Calculated properties

formula, space group, theory, result, experimental value
barium titanium sulfide, P63cm, r2SCANh, volume 23.6 Å³ per atom, BaTiS3 (P63/mmc): volume 22.92 Å³/atom (diffraction)
HfNTi2, Cmmm, r2SCAN, plasma energy 3.6 eV; root mean square Fermi speed 0.44 ×10⁶ m/s; coupling weighted logarithmic mean phonon energy 26 meV; coupling weighted root mean square phonon energy 37 meV; lambda times mean square phonon energy 320 meV²; phonon energy below which half of lambda lies 28 meV, -